DFT results

## F15FeZr3 (R-3c)
HSE results
largest absolute integrated magnetization in any Fe atomic sphere: 4.17 μ_B

## Cs2GeCl6 (Fm-3m)
r2SCAN+rVV10 results
density of states effective mass for electrons: 0.61 m0
N_c at room temperature: 1.2e+19 cm^-3
energy separation between the two lowest conduction bands: 4.26 eV
hole eff. mass: 2.7 m0
DOS effective mass m*_DOS (holes): 9.2 m0
N_v at room temperature: 7e+20 cm^-3

## AgAlSe4Zn2 (I-4)
r2SCAN+rVV10 results
shear modulus G: 23 GPa
modulus of elasticity in tension: 62 GPa

## aluminum tantalate (I41md)
HSE results
V/N: 10.3 Å3/atom
lab value: AlTaO4 (C2/m): volume 11.73 Å³/atom (diffraction)

## Ag3TeSe4 (Cmmm), +0.5% uniaxial strain along [001]
PET-OMat-S (machine-learned potential) results
remark: doubtful: the cells may differ in a second way, such as a distortion that only some of them made, so their differences needn't come from the stated change
V/N: 23.0 Å3/atom

## Cu4IrZn4 (I4/mmm)
r²SCAN results
real part of the dielectric function at 633 nm: -11
imaginary part of the dielectric constant at a wavelength of 633 nm: 23

## ScAl3(110)/CuGaS2(101) stack
r2SCAN+rVV10 results
shortest interfacial contact distance: 2.37 Å
dipole potential step across the interface: -1.34 eV

## Ga2GeSn5Ti4 (Cm)
r²SCAN results
DOS within ~0.4 eV of E_F: 0.410 states/eV per atom

## A15 vanadium-gallium, ferromagnetically ordered
LDA results
remark: doubtful: it includes the strain energy of another functional's geometry
E_form: -0.20 eV per atom

## NTiV (P3m1)
HSE results
softest optical mode frequency at q = 0 (negative if unstable): 195.3 1/cm

## Ga2Ir7La3 (R-3m)
r²SCAN results
number of electrons in occupied 5d states per La atom: 2.2
barycentre of the filled part of the La 5d band referenced to the Fermi energy: -3.04 eV
number of electrons in occupied 4f states per La atom: 0.2
barycentre of the filled part of the La 4f band referenced to the Fermi energy: -2.07 eV
number of electrons in occupied 5d states per Ir atom: 7.9
barycentre of the filled part of the Ir 5d band referenced to the Fermi energy: -2.86 eV

## RbScCr2O8 (C2/m), holes
r2SCAN + SOC results
Seebeck coefficient S at T = 600 K and doping concentration 1e+18 cm⁻³: 757 uV/K
Seebeck coefficient S at T = 600 K and doping concentration 1e+19 cm⁻³: 559 uV/K
Seebeck coefficient S at T = 600 K and doping concentration 1e+20 cm⁻³: 361 uV/K
Seebeck coefficient S at T = 600 K and doping concentration 1e+21 cm⁻³: 169 uV/K

## NiZn11Zr (C2/m)
r²SCAN results
Ni quadrupolar coupling constant C_Q (absolute value): 5.59 MHz
highest-frequency Ni NQR line: 2.80 MHz

## Zr2CuAu3Al2 (P3m1)
r²SCAN results
bare Drude plasma energy: 3.20 eV
smallest principal value of unscreened ħω_p: 2.39 eV
lowest plasmon energy ħω_pl: 13.85 eV
solar absorptivity of the opaque material: 49 %
luminous transmittance of a 10 nm thick film: 22 %
spectral width of the indefinite-permittivity range: 0.00 eV

## C15H16O2 (P21)
r2SCAN+rVV10 results
number of electrons in occupied 2p states per C atom: 2.8
occupied C 2p band center relative to the valence band maximum: -4.67 eV
number of electrons in occupied 1s states per H atom: 0.7
occupied H 1s band center relative to the valence band maximum: -5.14 eV
number of electrons in occupied 2p states per O atom: 4.6
occupied O 2p band center relative to the valence band maximum: -3.90 eV

## Fe8PdRh3 (P4/mmm)
r²SCAN results
bulk modulus: 193 GPa

## AlFe12Ir2Sn (P2/m)
GGA-PBEsol results
polycrystalline Poisson's ratio ν (Hill average): 0.331
longitudinal wave velocity of the polycrystalline aggregate: 5.443 km s⁻¹
speed of sound (shear waves, polycrystal): 2.739 km s⁻¹
Θ_D (elastic): 397.3 K

## ZrCuAuAl (P63mc)
r²SCAN results
remark: metallic, and in good metals electrons carry most of the heat
bulk-to-shear modulus ratio: 2.28
P-wave velocity V_P: 4.95 km s⁻¹
sound velocity v_T (shear mode): 2.61 km s⁻¹
v_m: 2.91 km s⁻¹
Debye characteristic temperature: 338 K
minimum phonon thermal conductivity: 0.86 W/mK

## NiPt3 (R-3m)
r²SCAN results
DOS at E_F with SOC: 0.76 per eV per atom
E_coh (SOC): 5.09 eV per atom

## AgBi4Rh3Sr2 (P-4m2)
r2SCAN+rVV10 results
DOS at E_F with SOC: 0.67 per eV per atom

## C2Hf3S2Zr (P3m1)
r²SCAN results
remark: metallic, and in good metals electrons carry most of the heat
electronic thermal conductivity LσT at room temperature (Wiedemann–Franz): 48 W/mK
bulk-to-shear modulus ratio: 1.40
P-wave velocity V_P: 5.98 km s⁻¹
sound velocity v_T (shear mode): 3.62 km s⁻¹
v_m: 4.00 km s⁻¹
Debye characteristic temperature: 482 K
minimum phonon thermal conductivity: 1.2 W/mK

## K4HgBi2 (R-3m)
r2SCAN+rVV10 results
energy offset between the first and second valence bands: 0.00 eV

## Fe8Nb3Zn (R3m)
r²SCAN results
V/N: 13.3 Å3/atom

## AgAlBr6Rb2 (Fm-3m), cell parameters taken from Rb2AgAlCl6
HSE results
computed energy gap: 2.38 eV